formula  space group  system  theory  remark  result  observed
ordered CdS0.5Se0.5  P3m1, #156  -  DFT (r2SCAN)  -  shear modulus (Hill average) 15.64 GPa; Young's modulus (Hill average) 42.94 GPa; elastic constant C11 78.18 GPa; elastic constant C12 47.81 GPa; elastic constant C13 41.11 GPa  -
In4BiTe3  I4/mmm  neutral In vacancy (next to 1 Bi and 5 Te), 32-atom cell, from the pure elements  PET-OMat-S (machine-learned potential)  -  formation energy 0.7 eV  -
Sc6Zn2CS  C2/m  -  DFT-PBEsol  -  density of states within about 0.4 eV of the Fermi level 0.887 states/eV per atom; shear modulus (Hill average) 44.06 GPa; Young's modulus (Hill average) 112.3 GPa; highest zone-centre vibration of the computed cell 482.6 cm⁻¹; energy of mixing from Sc3ZnC and Sc3ZnS in the Cmcm structure -1.309 meV/atom; Poisson's ratio (Hill average) 0.275  -
NiPSe3  R-3, #148  -  hybrid DFT (HSE06)  -  calculated layer band gap 2.59 eV  -
AgAsF6  R-3, #148  -  DFT (r2SCAN)  -  elastic constant (C15) 7.0 GPa  -
Zr3Fe  C2/m  -  DFT (r2SCAN)  -  permittivity at 633 nm (ε1) -1.2; permittivity at 633 nm (ε2) 25  -
Sc2Rh3Ir3  Pmmm  193Ir Mössbauer spectrum  DFT (r2SCAN)  -  mean isomer shift against Ir metal 0.93 mm/s  -
Mn3WO6  R-3, #148  -  PBEsol+DMFT  not the ground state  largest lasting moment of a d shell in the paramagnet 4.825 μB; largest instantaneous moment of a d shell 4.843 μB  -
MnFeGe  P-3m1, #164  -  DFT (r2SCAN)  -  magnetisation 0.50 T; spin polarisation at Fermi level 23 %  -
KSn2I8  C2/m, #12  -  r2SCAN+rVV10  -  states at Fermi level with spin-orbit coupling 0.42 per eV per atom  -
Ba6Sr2RhPd  Fm-3m, #225  -  DFT (r2SCAN)  -  cohesive energy 2.74 eV/atom; density 3.98 g/cm³  -
NO3Br  P212121, #19  electrons as charge carriers  HSE06 with spin–orbit coupling  -  highest power factor over relaxation time (300 K) 33 ×10¹⁰ W/(m K² s); highest power factor over relaxation time (600 K) 92 ×10¹⁰ W/(m K² s); highest power factor over relaxation time (900 K) 130 ×10¹⁰ W/(m K² s)  -
Sr3Ag2Sn3  Cmcm, #63  -  DFT (r2SCAN)  -  bulk modulus 43 GPa  -
CuC3NH4I  P-1, #2  vacancy on the I sublattice  r2SCAN+rVV10 with HSE06 band edges  further charges may be stable  zero phonon line (hole capture at charge -1) 1.59 eV; relaxation energy (hole capture at charge -1) 0.33 eV; mean phonon energy (hole capture at charge -1) 37 meV; classical barrier to nonradiative capture (hole capture at charge -1) 1.19 eV; emission peak if radiative (hole capture at charge -1) 1.26 eV; emission width at 300 K (hole capture at charge -1) 0.33 eV  -
KHg2F6  C2/m, #12  -  r2SCAN+rVV10  -  unscreened plasma energy of free electrons 2.13 eV; least unscreened plasma energy over polarisations 0.11 eV; lowest plasmon 2.28 eV; interband onset 4.09 eV; width of clear window above plasmon 1.81 eV; sunlight absorbed by an opaque piece 76 %  -
Ta5Ru6Cu  Immm, #71  -  DFT (r2SCAN)  -  bulk modulus 266 GPa  -
InNpVCl6  P-31c, #163  -  r2SCAN+U  -  quadrupole coupling size (V) 0.261 MHz; highest NQR line (V) 0.056 MHz; field gradient Vzz (Cl) -5.35 ×10²¹ V/m²; field gradient's asymmetry (Cl) 0.68; quadrupole coupling size (Cl) 10.6 MHz; highest NQR line (Cl) 5.68 MHz  -
ThFe4Al8  I4/mmm, #139  -  DFT (r2SCAN)  -  log moment slope with log volume 1.66; hydrostatic bulk modulus 117 GPa  -
ordered Ba0.5Sr0.5CdZnN2  Amm2, #38  -  PET-MAD-S 1.6 (machine-learned potential)  -  shear modulus (Hill average) 23.83 GPa; Young's modulus (Hill average) 64.60 GPa; Poisson's ratio (Hill average) 0.355; longitudinal speed of sound in a polycrystal 4.218 km/s; transverse speed of sound in a polycrystal 1.997 km/s; elastic Debye temperature 256.8 K  -
In(SeO3)(OH)  P-1, #2  -  r2SCAN with HSE06 band edges  -  p type limit above valence band 1.67 eV; n type limit below conduction band 1.28 eV  -
epsilon-CoSi  -  -  optB86b-vdW  -  bulk modulus 225 GPa  bulk modulus 207 GPa
BaSrGe  F-43m, #216  with the lattice vectors of BaSrSi  DFT (r2SCAN)  -  lowest optical phonon at the zone centre (negative if imaginary) 99.48 cm⁻¹  -
NaSbSe2  C2/c, #15  -  r2SCAN with spin–orbit coupling  -  valence spin splitting 0.00 meV; valence spin splitting coefficient α 0.00 eV Å; conduction spin splitting 0.00 meV; conduction spin splitting coefficient α 0.00 eV Å  -
NaPrTiO4  P4/nmm, #129  -  DFT (r2SCAN)  -  rms displacement along one axis at 0 K (Na) 0.075 Å; rms displacement along one axis at 0 K (Pr) 0.032 Å; rms displacement along one axis at 0 K (Ti) 0.038 Å; rms displacement along one axis at 0 K (O) 0.061 Å  -
Bi2(CO3)3  I213, #199  electrons as charge carriers  r2SCAN with spin–orbit coupling  -  Seebeck coefficient at 900 K (doping 1e+18 per cm³) -757 μV/K; Seebeck coefficient at 900 K (doping 1e+19 per cm³) -559 μV/K; Seebeck coefficient at 900 K (doping 1e+20 per cm³) -361 μV/K; Seebeck coefficient at 900 K (doping 1e+21 per cm³) -166 μV/K  -
La2Au3Sn6  Cmcm, #63  -  DFT (r2SCAN)  -  nearest neighbours (Au–Sn) 2.71 Å; nearest neighbours (La–Au) 3.34 Å; nearest neighbours (La–Sn) 3.35 Å  -
Ga5AgSeS7  R3m, #160  -  PET-OMat-S (machine-learned potential)  -  lowest optical phonon at the zone centre (negative if imaginary) 38.57 cm⁻¹  -
Ba7Pd(BO3)6  R-3, #148  -  r2SCAN with spin–orbit coupling  The holes are so heavy that they may hop rather than move in bands, which the calculation assumes  undoped Seebeck coefficient (900 K) 1043 μV/K  -
Ca3Ga5  Cmcm, #63  -  DFT (r2SCAN)  -  plasma energy 2.9 eV; root mean square Fermi speed 0.55 ×10⁶ m/s; states of both spins at Fermi level 0.25 per eV per atom; electron phonon coupling lambda 0.25; transport electron phonon coupling 0.25; phonon energy below which half of the transport coupling lies 17 meV  -
glassy Ge–As–P–Se (16 at.% Ge, 44 at.% As, 7 at.% P and 33 at.% Se)  -  -  r2SCAN+rVV10  a learned potential made the glass  density 4.45 g/cm³  -
Fr2KYBr6  Fm-3m, #225  -  r2SCAN+rVV10  -  energy above hull 4 meV/atom; density 4.41 g/cm³; formation energy with spin-orbit coupling -2.096 eV/atom  -
Na2AuSn3  P63/mmc  119Sn Mössbauer spectrum  DFT (r2SCAN)  -  isomer shift against CaSnO3 or SnO2 (Sn) 2.12 mm/s; quadrupole splitting (Sn) 0.82 mm/s; field gradient Vzz (Sn) -9.95 ×10²¹ V/m²; field gradient's asymmetry (Sn) 0.02  -